Computed values

- film of cubic Fe(111) on monoclinic Pt₆Si₅(001): r²SCAN+rVV10 work of interfacial separation 4.11 J/m2, shortest distance across the interface 2.36 Å, contact potential difference Φ(film) − Φ(substrate) -1.28 eV
- ScWO₄ in Cmmm: MACE-MPA-0 (machine-learned potential) (remark: doubtful: it relaxed to a cell whose proportions differ from the given one's by over 8%) Hill shear modulus 83.01 GPa, Young's modulus (Voigt–Reuss–Hill average) 216.6 GPa, VRH Poisson's ratio 0.305, polycrystalline longitudinal sound velocity 6.700 km s⁻¹, transverse sound velocity vt of the polycrystalline aggregate 3.550 km s⁻¹, Debye temperature from elastic wave velocities 511.7 K
- SrC₄O₄·3H₂O in P1̄: hybrid DFT (HSE06) calculated Eg 3.87 eV
- Re₃S₄Br in P2₁/c: DFT (r2SCAN) distance to the convex hull 0.0 meV per atom, cohesive energy Ec 5.15 eV/atom, crystal density 6.64 g/cm3, SOC-corrected formation energy -0.645 eV/atom
- YCrO₄F in C2/m, electrons in the conduction band: HSE06 + spin-orbit coupling Seebeck coefficient S at T = 900 K and doping concentration 1e+18 cm⁻³ -740 μV/K, Seebeck coefficient S at T = 900 K and doping concentration 1e+19 cm⁻³ -542 μV/K, Seebeck coefficient S at T = 900 K and doping concentration 1e+20 cm⁻³ -346 μV/K, Seebeck coefficient S at T = 900 K and doping concentration 1e+21 cm⁻³ -166 μV/K
- SrCu4Ag in F-43m: DFT (r2SCAN) per-atom electron population of the occupied Cu(3d) states 9.8, occupied Cu 3d band center relative to the Fermi level -3.07 eV, per-atom electron population of the occupied Ag(4d) states 9.9, occupied Ag 4d band center relative to the Fermi level -5.05 eV
- Gd₃Si₅ on Si(110), with Se segregated at the interface: DFT (r2SCAN) specific interface energy γi 0.72 J/m2
- C₁₂H₁₀O₂ in P1̄: r²SCAN+rVV10 B/G ratio 2.03, longitudinal sound velocity vL 3.98 km s⁻¹, shear wave velocity 2.17 km s⁻¹, average sound speed v_avg 2.42 km s⁻¹, Debye temperature 352 K, minimal lattice thermal conductivity (k_min) 1.1 W/m-K
- monoclinic LuNiO₃: r²SCAN+U specific heat capacity at 300 K 0.350 J/g·K
- K₂AgTaS₄ in Fddd: r²SCAN+rVV10 average Bader volume of K 22.2 Å3, average Bader volume of Ag 22.2 Å3, average Bader volume of Ta 14.1 Å3, average Bader volume of S 33.8 Å3
- film of TiSi₂(111) (Fddd) on α-W(100), lattice match 4: r²SCAN+rVV10 work of interfacial separation 4.93 J/m2, shortest distance across the interface 2.33 Å, contact potential difference Φ(film) − Φ(substrate) 0.201 eV
- MnB₂ in P6₃/mmc, on the lattice of WB2: DFT (PBEsol) lowest Γ-point phonon frequency excluding acoustic modes (imaginary reported as negative) 84.45 1/cm
- CaAlO(AsO₄) in C2/c: r²SCAN+rVV10 calculated Eg 3.77 eV
- MgPt7Si2 in I4/mmm: DFT (r2SCAN) plasma frequency 4.03 eV, square root of the mean-square Fermi velocity 4.68 ×10⁵ m/s, ρ0λ product 16.3 ×10⁻¹⁶ Ω m², lowest free-carrier plasma energy 3.80 eV, largest principal plasma frequency 4.14 eV, electrical resistivity times electron mean free path (ρ·λ) for transport along the best axis 16.0 ×10⁻¹⁶ Ω m²
- ottemannite (Sn2S3) in Pnma, +0.5% uniaxial strain along [010]: PBEsol0 calculated Eg 1.94 eV; vs experiment: unstrained Sn2S3 (Pnma): band gap 1.15 eV (powder, optical measurement)
- Pb₄ZrTi₃O₁₂ in I4mm: GW (G0W0 from r²SCAN) quasiparticle weight at the valence band maximum 0.77, bandgap calculated with spin–orbit coupling (SOC) 3.43 eV
- InAl₃P₂As₂ in R3m, +2% biaxial strain in the (0001) plane, other dimensions held: DFT (r2SCAN) ε(0) 11.0
- A15 V₃Au, (100) surface, top layer half a layer of V, then V₂Au: DFT (r2SCAN) avg. surface energy γs 2.37 J/m2, mean tensile surface stress averaged over in-plane directions 0.9 N/m
- LaScMgIn in F4̄3m: DFT (r2SCAN) plasma frequency 2.50 eV, square root of the mean-square Fermi velocity 2.86 ×10⁵ m/s, ρ0λ product 23.6 ×10⁻¹⁶ Ω m²
- ilmenite-type MnGeO3 in R-3: r²SCAN+U distance to the convex hull 0.0 meV per atom, crystal density 5.57 g/cm3; vs experiment: MnGeO3 (orthopyroxene (enstatite type), Pbca): density 4.777 g/cm³ (X-ray lattice constants)
- TlPbFeBr₅ in C2/c: r²SCAN+U+rVV10 Tl-site Vzz 13.9 ×10²¹ V/m², Tl-site field-gradient asymmetry parameter 0.28, Pb-site Vzz -18.5 ×10²¹ V/m², Pb-site field-gradient asymmetry parameter 0.09, Fe-site Vzz 18.9 ×10²¹ V/m², Fe-site field-gradient asymmetry parameter 0.34
- CaUBr6 in C2/c: r²SCAN+rVV10 per-atom electron population of the occupied U(6d) states 2.2, per-atom electron population of the occupied U(5f) states 2.8, VBM-referenced center of mass of the occupied U 5f partial DOS -0.78 eV, per-atom electron population of the occupied Br(4p) states 5.4, VBM-referenced center of mass of the occupied Br 4p partial DOS -2.56 eV
- NiGeO3 in R-3: r²SCAN+U cv at 298 K 0.502 J/g·K
- BaRh(PO4)2 in C2/m, at 600 K: DFT (r2SCAN) cutoff frequency for 50% of the phonon heat transport 120 1/cm, cutoff frequency for 90% of the phonon heat transport 433 1/cm
- GeSiC in Imm2, +1.5% uniaxial strain along [100]: PET-OMAD-S (machine-learned potential) (remark: without LO-TO splitting) highest-frequency Γ mode without LO–TO splitting 671 1/cm
- GaN, O–H complex (O_N–Hᵢ): hybrid DFT (HSE06) (2+/0) transition level above the valence band 2.09 eV, (2+/0) transition level below the conduction band 1.11 eV
- Fe₂CoPtNi₂ in P4mm: DFT (r2SCAN) (remark: without LO-TO splitting) highest-frequency Γ mode without LO–TO splitting 287 1/cm
- orthorhombic SrBi₂Nb₂O₉, holes: r²SCAN + spin-orbit coupling Seebeck coefficient S at T = 600 K and doping concentration 1e+18 cm⁻³ 802 μV/K, Seebeck coefficient S at T = 600 K and doping concentration 1e+19 cm⁻³ 604 μV/K, Seebeck coefficient S at T = 600 K and doping concentration 1e+20 cm⁻³ 406 μV/K, Seebeck coefficient S at T = 600 K and doping concentration 1e+21 cm⁻³ 213 μV/K
- Nb6P2N in C2/m: DFT (r2SCAN) interband imaginary permittivity ε″ at 0.5 eV 90, interband imaginary permittivity ε″ at 0.75 eV 54, interband imaginary permittivity ε″ at 1 eV 41, interband imaginary permittivity ε″ at 1.25 eV 31, interband imaginary permittivity ε″ at 1.5 eV 30, interband imaginary permittivity ε″ at 2 eV 26
- Ca₄DyO(BO₃)₃ in Cm, at 300 K: DFT (r2SCAN) lattice thermal conductivity κL of an individual 100 nm crystallite along the a axis 1.3 W/m-K, lattice contribution to the thermal conductivity along b within one grain of size 100 nm 1.2 W/m-K
- Ga6P3As2Sb in Pm, neutral F interstitial, 24-atom cell, from the pure elements: r²SCAN+D3(BJ) energy of formation -1.79 eV
- cubic InSb(100) on cubic LaP(100): r²SCAN+rVV10 with HSE06 band edges valence-band offset (film minus the substrate) 0.41 eV, conduction-band offset (film minus the substrate) 0.43 eV